{"formula": "glassy Zr16.9Al10.9Hf7.4O64.9", "xc": "r2SCAN+rVV10", "remark": "a learned potential made the glass; this method failed its lab check; its conductivities tend to be low", "Allen–Feldman κ at 100 K [W/(m K)]": 0.425, "Allen–Feldman κ at 150 K [W/(m K)]": 0.618, "Allen–Feldman κ at 200 K [W/(m K)]": 0.764, "Allen–Feldman κ at 250 K [W/(m K)]": 0.870, "Allen–Feldman κ at 400 K [W/(m K)]": 1.04, "Allen–Feldman κ at 500 K [W/(m K)]": 1.10}
{"formula": "Cu2CdGeTe3S", "sg": "Cm", "xc": "r2SCAN with spin–orbit coupling", "remark": "The undoped crystal's own electrons and holes change the coefficient by 10 μV/K or more up to 10¹⁸ per cm³ at 300 K, up to 10¹⁹ at 600 K and up to 10²⁰ at 900 K, and the second set's often at heavier doping and lower temperature too. Those values, of which some even have their sign reversed, hang on the gap, and on giving electrons and holes the same relaxation time. r2SCAN usually makes a gap too narrow. HSE06 gives these bands a gap of 0.66 eV", "undoped Seebeck coefficient α at 300 K (scattering rate ∝ DOS) [μV K⁻¹]": -177, "undoped Seebeck coefficient α at 600 K (scattering rate ∝ DOS) [μV K⁻¹]": -142, "undoped Seebeck coefficient α at 900 K (scattering rate ∝ DOS) [μV K⁻¹]": -116}
{"formula": "cubic NaSnS2", "sg": "Fd-3m", "xc": "r2SCAN+rVV10", "enthalpy of formation [eV per atom]": -0.83}
{"formula": "BaTiO3", "sg": "Amm2", "case": "F on O's site, site 4e at 0.5 0.24 0.27, in the growth that favours it most", "xc": "r2SCAN with HSE06 band edges", "remark": "further charges may be stable; By its imaginary polar vibration the perfect crystal would distort at 0 K, and these numbers are for the undistorted form", "energy of defect formation with the Fermi level at the gap centre [eV]": -1.48}
{"formula": "rhombohedral Mg2Ni3Zn", "sg": "R-3m", "xc": "r2SCAN meta-GGA", "atomic volume [A^3/atom]": 13.4}
{"formula": "monoclinic CH3NH3AsO2·H2O", "sg": "P21", "xc": "r2SCAN+rVV10", "hole effective mass along the a axis [m0]": 1.3, "hole effective mass along [010] [m0]": 1.4}
{"formula": "cubic perovskite RbUO3", "xc": "r2SCAN+U", "enthalpy of formation [eV per atom]": -3.16, "expt.": "formation enthalpy -1521 kJ/mol (298.15 K, solution calorimetry)"}
{"formula": "tetragonal Zr12TiAl3", "sg": "P4/mmm", "xc": "r2SCAN meta-GGA", "enthalpy of formation [eV per atom]": -0.20}